MS-PBEl run on Ge1 Ir2 Nb1 Si1 Ti1 in No. 187, superlattice with 2/2 periodicity finished: V/N = 14.8 Å³ per atom
r2SCAN+D3(BJ) run on Hf1 S8 Sn2 V1 in No. 156, +1% isotropic strain within the (0001) plane finished: V/N = 21.7 Å³ per atom
DFT (PBEsol) run on Ca2 Cu1 Li1 O4 in No. 123 finished: V/N = 11.3 Å³ per atom
r2SCAN meta-GGA run on Ca1 Mg5 Rh2 in No. 71 finished: V/N = 21.2 Å³ per atom
r2SCAN meta-GGA run on La2Ni2Zn in Immm finished: V/N = 20.3 Å³ per atom
r2SCAN meta-GGA run on Sn1 V3 in No. 223 finished: V/N = 15.9 Å³ per atom [measured: volume 15.23 Å³/atom (diffraction)]
r2SCAN meta-GGA run on α-anhydrous magnesium sulfate finished: V/N = 11.0 Å³ per atom [measured: volume 10.96 Å³/atom (4 K, diffraction)]
r2SCAN meta-GGA run on Au1 In1 Pd1 Zr1 in No. 216, -2% isotropic strain within the (111) plane finished: V/N = 18.2 Å³ per atom
rVV10 run on C10H10Br6IN2P in No. 12 finished: V/N = 15.9 Å³ per atom
r2SCAN+rVV10 run on Al3 Ir1 Mo3 Pt1 in No. 143, P3 chemical order, 50% hetero-pairs finished: V/N = 14.9 Å³ per atom
DFT (PBEsol) run on As1 B6 N1 P4 in No. 156, at 5 gigapascals finished: V/N = 10.7 Å³ per atom
r2SCAN meta-GGA run on La1 Mo1 O1 P1 in No. 129 finished: V/N = 18.0 Å³ per atom
HSE06 hybrid DFT run on gadolinium titanium tantalate in No. 149 finished: V/N = 12.7 Å³ per atom
r2SCAN meta-GGA run on Cr1 Nb5 in No. 65 finished: V/N = 17.2 Å³ per atom
rVV10 run on Hf1 Se3 Ta1 Te1 in No. 6 finished: V/N = 25.4 Å³ per atom
HSE06 hybrid DFT run on BaSiO3 in R-3m finished: V/N = 11.7 Å³ per atom
MACE-MPA-0 (machine-learned potential) run on Sr4TeSe3 in Pmmm finished: V/N = 32.9 Å³ per atom
r2SCAN+U run on NixCo1−xTiO3 (x = 0.25) in No. 148, random substitutional alloy finished: V/N = 10.3 Å³ per atom
r2SCAN+rVV10 run on As2 Cs2 Sn1 Te6 in No. 147 finished: V/N = 39.2 Å³ per atom
r2SCAN meta-GGA run on Cu1 Nb6 Ni2 Pt3 in No. 12, at 20 gigapascals finished: V/N = 14.1 Å³ per atom
r2SCAN meta-GGA run on beryllium monoxide in No. 216, at 8 gigapascals finished: V/N = 6.6 Å³ per atom [measured: BeO (P63mc) at ambient pressure: volume 6.90 Å³/atom (diffraction)]
rVV10 run on W3Te5S in Cm finished: V/N = 25.6 Å³ per atom
r2SCAN+rVV10 run on C16H8I2N2O2 in P21/c finished: V/N = 11.7 Å³ per atom [measured: volume 12.25 Å³/atom (273 K, diffraction)]
r2SCAN meta-GGA run on Ga1 Mg4 Sn5 in No. 123 finished: V/N = 23.4 Å³ per atom